DFT results

Task: estimate the r²SCAN+rVV10 result for Se6 Sn1 Tl2 Zr2 (C2/m).
Answer: V_zz at the Tl nucleus -6.11 ×10²¹ V/m², quadrupole asymmetry parameter for thallium 0.09, V_zz at the Zr nucleus -0.88 ×10²¹ V/m², quadrupole asymmetry parameter for zirconium 0.94, Zr quadrupolar coupling constant C_Q (absolute value) 3.73 MHz and max. NQR freq. (Zr) 0.997 MHz

Task: estimate the r2SCAN result for the (20-1) surface of W3Al2Si4 (C2).
Answer: surface energy σ 2.25 J/m^2

Q: What does HSE06 give for the (001) face of F1 Mo1 O4 Sm1 (P2_1/c) (O termination above F (out of OF), O (out of OF) and Mo, from the bulk band edges) (remark: 4f levels left out)?
A: The VBM depth below vacuum is 9.70 eV.

Q: What does PBEsol give for Ga1 Ir1 Sr1 Ti1 (F-43m)?
A: The E_form is -0.14 eV per atom.

Task: estimate the r²SCAN+rVV10 result for Br6 Rh1 Sb1 (C2).
Answer: in-plane electron mass 2.6 m₀, electron effective mass m_n* (density of states) 2.2 m₀, effective density of states in the conduction band at 300 K 8.4e+19 cm⁻³, splitting between the lowest and second-lowest conduction bands 0.21 eV, valence-band hole effective mass 1.9 m₀ and in-plane m_h* 1.9 m₀

Task: estimate the PBEsol result for Cl2 Hg1 S2 Sb2 (C2/m) (on the lattice of HgSb2Se2Cl2).
Answer: lowest q = 0 optical phonon frequency ν_opt (minus sign if imaginary) 15.96 cm⁻¹

Task: estimate the r2SCAN result for La2 Ni3 P4 (P-4m2).
Answer: absorption cross section per unit volume of a small sphere in water from 400 to 700 nm 15 μm²/μm³ and absorption cross section per unit volume of a small sphere in water from 700 to 1350 nm 7.2 μm²/μm³

Task: estimate the PBEsol result for Au4 Rh1 (Immm).
Answer: bulk modulus B 193 GPa

Task: estimate the HSE06 result for B1 Re1 (Pnma).
Answer: lowest q = 0 optical phonon frequency ν_opt (minus sign if imaginary) 91.79 cm⁻¹

Task: estimate the r2SCAN result for Ce1 Co4 Eu1 Si4 (P4/mmm).
Answer: Drude plasma energy ħΩ_p 3.29 eV, RMS Fermi velocity 3.21 ×10⁵ m/s, electrical resistivity times electron MFP 16.5 ×10⁻¹⁶ Ω m², minimum plasma frequency 2.95 eV, maximum plasma energy ħω_p 3.44 eV and ρ_0λ along the best axis 14.5 ×10⁻¹⁶ Ω m²

Q: What does r²SCAN+rVV10 give for Br3 Hg2 Te1 (P2_1/c)?
A: The rate of change of the band gap with pressure is -50.3 meV/GPa, the theoretical bandgap volume deformation potential α_V is 1.01 eV, the theoretical direct band gap deformation potential ∂E_g,dir/∂ln V is 0.17 eV and the bulk modulus is 20.1 GPa.

Task: estimate the r²SCAN+rVV10 result for GaHfF7 (Pca21).
Answer: E_form -3.58 eV per atom

Q: What does r2SCAN give for Ca1 Mg3 N6 P2 (P1)?
A: The lowest q = 0 optical phonon frequency ν_opt (minus sign if imaginary) is 196.3 cm⁻¹, the average high-frequency dielectric constant is 4.126 and the direction-averaged n(0) is 2.031.

Task: estimate the r²SCAN+U+rVV10 result for Cl6 Cs1 Fe1 Sb1 (C2).
Answer: effective DOS N_v (T = 300 K) 1.1e+20 cm⁻³, energy offset ΔE to the next same-spin valence band 0.61 eV and absolute VBM↑–VBM↓ separation 0.40 eV

Q: What does r2SCAN give for Ta15CuC8 (P3m1) (no spin)?
A: The theoretical density is 14.54 g/cm³, the cohesive energy is 8.23 eV per atom and the N(E_F) is 0.235 per eV per atom.

Q: What does r2SCAN give for GdPd3 (Pm-3m)?
A: The V_zz at the Gd nucleus is 0.00 ×10²¹ V/m², the V_zz at the Pd nucleus is -11.0 ×10²¹ V/m², the quadrupole asymmetry parameter for palladium is 0.00, the Pd quadrupolar coupling constant C_Q (absolute value) is 175 MHz and the max. NQR freq. (Pd) is 52.6 MHz.

Q: What does r2SCAN give for Hf1 Mg1 Zr1 (I4mm)?
A: The absorption cross section per unit volume of a small sphere in water from 400 to 700 nm is 13 μm²/μm³ and the absorption cross section per unit volume of a small sphere in water from 700 to 1350 nm is 4.4 μm²/μm³.

Q: What does r²SCAN+rVV10 give for Cl6 Cu2 Ru1 (R-3)?
A: The Ru quadrupolar coupling constant C_Q (absolute value) is 54.5 MHz, the max. NQR freq. (Ru) is 16.3 MHz, the V_zz at the Cl nucleus is 13.8 ×10²¹ V/m², the quadrupole asymmetry parameter for chlorine is 0.71, the Cl quadrupolar coupling constant C_Q (absolute value) is 27.2 MHz and the max. NQR freq. (Cl) is 14.7 MHz.

Task: estimate the r2SCAN result for Al1 Au6 Sr1 (P4/mmm).
Answer: Re(ε) at 633 nm -14 and imaginary permittivity ε″ at 633 nm 10

Task: estimate the r²SCAN+rVV10 result for monoclinic Cu2SiS3(010) with a CsCl-type PrHg(100) overlayer (remark: this method failed a lab check: work of separation).
Answer: work of separation 2.37 J/m^2

Q: What does r2SCAN give for Cr1 Fe1 V1 (P4/nmm)?
A: The d(log moment)/d(log volume) is 1.77 and the bulk modulus is 133 GPa.

Task: estimate the HSE06 + spin-orbit coupling result for conduction-band electrons in monoclinic BaBiO3 (C2/m).
Answer: S at carrier concentration 1e+18 cm⁻³ and T = 300 K -355 uV/K, S at carrier concentration 1e+19 cm⁻³ and T = 300 K -180 uV/K and S at carrier concentration 1e+20 cm⁻³ and T = 300 K -66 uV/K

Q: What does PBEsol give for α-NbO2 (I4_1/a)?
A: The speed of sound for longitudinal waves is 7.53 km s⁻¹, the shear sound velocity is 3.74 km s⁻¹ and the Debye temperature T_D is 548 K.
In experiments on it, the longitudinal speed of sound is 7.877 km/s (tetragonal, 298 K, Hill average from single-crystal constants, ultrasonic pulse), the transverse speed of sound is 4.041 km/s (tetragonal, 296 K, Hill average from single-crystal constants, ultrasonic pulse) and the Debye temperature is 591 K (single crystal, 295 K, from elastic constants, ultrasonic pulse transit times).

Task: estimate the r2SCAN result for Al1 Nb2 Sb3 (P-4m2).
Answer: E_form -0.34 eV per atom